What is the first ionization energy of platinum? It is 8.96 eV. What is the first ionization energy of plutonium? It is 6.03 eV.